* Zn2SnS4 in I-42m: r2SCAN hydrostatic bulk modulus 41.8 GPa
* HfO2 in Pbca: r2SCAN hydrostatic bulk modulus 218 GPa; vs observed: bulk modulus = 220 GPa (at room temperature, by x-ray diffraction under pressure)
* Y4ZrSi3 in P-31m: r2SCAN hydrostatic bulk modulus 82.8 GPa
* Y2Sc4Si3O2 in I4/mmm: r2SCAN hydrostatic bulk modulus 103 GPa
* Na2Mg(SO4)2·16H2O in P-1: r2SCAN+rVV10 hydrostatic bulk modulus 28.0 GPa